| Compound | Space group | Case | measured | Functional | Remark | Result |
|---|---|---|---|---|---|---|
| GaAl₂As₃ | #119 | at 1 GPa | - | GGA-PBEsol | - | theoretical E_g^dir 1.274 eV |
| CaLaNO | R3m | - | - | HSE06 hybrid DFT | - | theoretical E_g^dir 2.900 eV |
| ScGeTaO₆ | #102 | - | - | HSE06 hybrid DFT | - | theoretical E_g^dir 4.018 eV |
| CH₂ClI | #33 | (001) plane strained biaxially by -0.5% | - | HSE06+D3(BJ) | - | theoretical E_g^dir 4.668 eV; hole effective mass (harmonic mean over directions) 2.459 m0 |
| In₅AlP₆ | #25 | same cell size and shape as In₅AlAs₆ | - | HSE06 hybrid DFT | - | theoretical E_g^dir 1.071 eV |
| In3GaP3As | Pm | - | - | HSE06 hybrid DFT | - | theoretical E_g^dir 1.194 eV |
| Ba2Sc2O5 | Pbam | at 2 GPa | - | RS-DDH | - | theoretical E_g^dir 4.904 eV; median ħω of optical transitions 10.49 eV |
| SrCaNI | #164 | (0001) plane strained biaxially by -1.5% | - | GGA-PBEsol | - | theoretical E_g^dir 1.997 eV |
| n-decane (C₁₀H₂₂) | - | - | - | CAM-B3LYP | - | theoretical E_g^dir 11.37 eV |
| VF₅ | #85 | at 3 GPa | - | evGW@r2SCAN | - | theoretical E_g^dir 9.356 eV |
| NbSeSI₂ | #2 | - | - | r2SCAN+rVV10 | - | theoretical E_g^dir 1.605 eV |
| BaAg₂GeS₂Te₂ | #5 | - | - | r2SCAN+SOC | - | theoretical E_g^dir 0.647 eV |
| Hg5ZnS3Se3 | P3m1 | - | - | HSE06 hybrid DFT | - | theoretical E_g^dir 0.236 eV |
| Pb₃MoO₆ | #12 | (001) plane strained biaxially by -1% | - | HSE06 hybrid DFT | - | theoretical E_g^dir 2.002 eV; median ħω of optical transitions 5.986 eV; energy relative to the unstrained structure 1.497 meV per atom; mean in-plane normal stress in the tension-positive convention -1.408 GPa |
| SnSi₇ | #160 | - | - | vdW-DF2 | doubtful: the gap is so narrow that the bands may be crossed or inverted | theoretical E_g^dir 0.489 eV |
| InAl₂As₃ | #44 | - | - | mBJ | - | theoretical E_g^dir 1.915 eV |
| CsNa₂Bi | #225 | - | - | HSE06 hybrid DFT | - | theoretical E_g^dir 0.554 eV |
| wolframite-type ScNbO4 | P2/c | - | band gap = 4.8 eV (monoclinic wolframite-type, powder, UV-vis diffuse reflectance) | HSE06 hybrid DFT | - | theoretical E_g^dir 5.174 eV |
| CsZnCoH₆ | #149 | at 3 GPa | - | DD-RSH-CAM | - | theoretical E_g^dir 4.607 eV |
| AuAgCl₆ | #148 | -1.5% equibiaxial strain in (0001), other strain components zero | - | r2SCAN+D3(BJ)-ATM | - | theoretical E_g^dir 0.495 eV |
| Hf₂ZrTiSe₈ | #10 | 2D sheet, 2-layer-thick film | - | rVV10 | doubtful: the gap is so narrow that the bands may be crossed or inverted | theoretical E_g^dir 0.128 eV |
| (112̄0) NaLi₂LaP₂ surface | #164 | 10.7 Å thick | - | HSE06 hybrid DFT | - | theoretical E_g^dir 1.724 eV |
| Sr₂Ca₂Sb₂S | #139 | sheared by +6.75% between the [001] and [110] axes | - | RS-DDH | - | theoretical E_g^dir 1.655 eV |
| SrPbC₄N₄S₄ | #5 | same cell size and shape as BaPbC₄N₄S₄ | - | HSE06 hybrid DFT | - | theoretical E_g^dir 4.027 eV |